Calculated properties

Compound & Symmetry & System & Theory & Remark & Result & experiment \\
\hline
YZrAu4Zn2 & P4/mmm & - & DFT (r2SCAN) & - & mean atoms-in-molecules (AIM) basin volume for Y 13.9 Å^3; mean atoms-in-molecules (AIM) basin volume for Zr 13.1 Å^3; mean atoms-in-molecules (AIM) basin volume for Au 23.4 Å^3; mean atoms-in-molecules (AIM) basin volume for Zn 14.1 Å^3 & - \\
BaMg$_4$Ga$_2$ & Cmmm & - & DFT (r2SCAN) & - & resistivity–mean free path product along the worst axis 16.2 ×10⁻¹⁶ Ω m² & - \\
monazite LaPO$_4$ & - & neutral oxygen vacancy defect (site 3 of 4), 24-atom cell & r2SCAN+rVV10 & - & calculated largest energy gap near the Fermi level 3.714 eV; calculated E$_{gap}$ (HOMO-LUMO) 3.714 eV & undoped LaPO4 (P21/c): band gap = 8.7 eV \\
C$_{10}$H$_{12}$ClF$_6$N$_4$OPPtS & P$\bar{1}$ & - & r2SCAN+rVV10 & - & mean Bader charge on platinum atoms 0.65 e; mean Bader charge on carbon atoms 0.42 e; mean Bader charge on phosphorus atoms 4.00 e; mean Bader charge on oxygen atoms -1.33 e; mean Bader charge on nitrogen atoms -1.26 e; mean Bader charge on hydrogen atoms 0.14 e & - \\
LiBi3O4At2 & Amm2 & - & DFT (r2SCAN) & - & formation energy from the elements -1.24 eV/atom & - \\
monoclinic CsKTlCl3 & P21/m & - & r2SCAN+rVV10 & - & distance between the nearest thallium and chlorine atoms 3.05 Å; distance between the nearest potassium and chlorine atoms 3.11 Å; distance between the nearest cesium and chlorine atoms 3.45 Å & - \\
W$_7$MoSe$_{16}$ & P$\bar{6}$m2 & molybdenum vacancy defect & r2SCAN+rVV10 with HSE06 band edges & - & acceptor ionization energy (0/−) 0.49 eV; trap depth E$_c$ − E$_t$ (0/−) 0.99 eV; trap level E$_t$ − E$_v$ (−/2−) 1.01 eV; trap depth E$_c$ − E$_t$ (−/2−) 0.48 eV & - \\
HfPd$_5$Cu$_2$ & I4/mmm & (100) slab, 10.0 Å film & DFT (PBEsol) & - & calculated E$_{gap}$ 0.00 eV & - \\
Ag2Cu2CrTe4 & C2/m & - & DFT (r2SCAN) & - & net magnetization 0.32 μ_B/atom & - \\
CsCdMnCl$_5$ & C2/c & - & r2SCAN+U+rVV10 & - & Cs-site V$_{zz}$ 6.56 ×10²¹ V/m²; asymmetry parameter of the electric field gradient at Cs 0.35; magnitude of the Cs quadrupole coupling constant 0.544 MHz; highest ν$_{NQR}$(Cs) 0.115 MHz; Cd-site V$_{zz}$ -9.03 ×10²¹ V/m²; asymmetry parameter of the electric field gradient at Cd 0.64 & - \\
Pbca HfO2(011) on P3221 SiO2(10-10), fit 2 & - & - & r2SCAN+rVV10 & - & shortest film–substrate distance 1.64 Å & - \\
Ga$_3$B$_4$P$_7$ & R3m & - & DFT (r2SCAN) & - & volume 15.2 Å3/atom & - \\
Ti3NiGa2C & Fd-3m & - & DFT (r2SCAN) & - & bare plasma frequency ω$_{pl}$ 1.78 eV; root mean square (RMS) electron velocity on the Fermi surface 1.40 ×10⁵ m/s; interconnect figure of merit ρλ 23.5 ×10⁻¹⁶ Ω m² & - \\
Cd$_5$SeS$_4$ & R3m & nitrogen-on-selenium substitution & hybrid DFT (HSE06) & further charges may be stable & acceptor ionization energy (0/−) 0.44 eV; trap depth E$_c$ − E$_t$ (0/−) 1.28 eV & - \\
Li3SbO4 & P2/c & - & DFT (PBEsol) & - & volume 9.5 Å3/atom & volume = 9.49 Å³/atom (293 K, diffraction) \\
BaZn2Bi2 & I4/mmm & neutral Ba vacancy, 25-atom cell & DFT (r2SCAN) & - & average outward movement of the atoms coordinating the defect site -0.019 Å; largest host-atom relaxation distance 0.098 Å & - \\
AgAuAl2Se4 & I-4 & - & SCAN+rVV10 & doubtful: it includes the strain energy of another functional's geometry & formation energy from the elements -0.60 eV/atom & - \\
BaSr2BiI3 & P4/mmm & (001) surface & DFT (r2SCAN) & - & surface energy σ 0.22 J/m2 & - \\
cubic LaAlO$_3$ & - & electron transport & r2SCAN + SOC & - & thermopower at 900 K for a doping level of 1e+18 cm⁻³ -626 μV K⁻¹; thermopower at 900 K for a doping level of 1e+19 cm⁻³ -428 μV K⁻¹; thermopower at 900 K for a doping level of 1e+20 cm⁻³ -236 μV K⁻¹; thermopower at 900 K for a doping level of 1e+21 cm⁻³ -82 μV K⁻¹ & - \\
AcTe$_2$S & Cmcm & - & r2SCAN+rVV10 & - & net magnetization 0.00 μ_B/atom & - \\
BiVO$_2$(SeO$_3$)$_2$ & P2$_1$/c & - & BLYP & it relaxed far from the starting structure & formation energy from the elements -1.34 eV/atom & - \\
Ni$_2$GaAl & P$\bar{6}$m2 & (0001) slab & RPBE & - & energy of hydrogen adsorption with the revised Perdew–Burke–Ernzerhof (RPBE) functional -0.57 eV; DFT-RPBE CH$_3$ adsorption energy 0.31 eV; RPBE adsorption energy of H relative to that of CH$_3$ -0.89 eV & - \\
Sc$_2$Ni$_9$Al & P4/mmm & - & DFT (r2SCAN) & - & formation energy from the elements -0.38 eV/atom & - \\
CaW(PO4)2 & C2/m & - & r2SCAN+U shifted to the HSE06 gap & - & long-wavelength refractive index 1.81; ε$_∞$ 3.28; real refractive index (589 nm) 1.85; birefringence Δn at long wavelengths 0.084; birefringence at a wavelength of 589 nm 0.094; threshold energy for direct absorption of 1 per micrometer 3.52 eV & - \\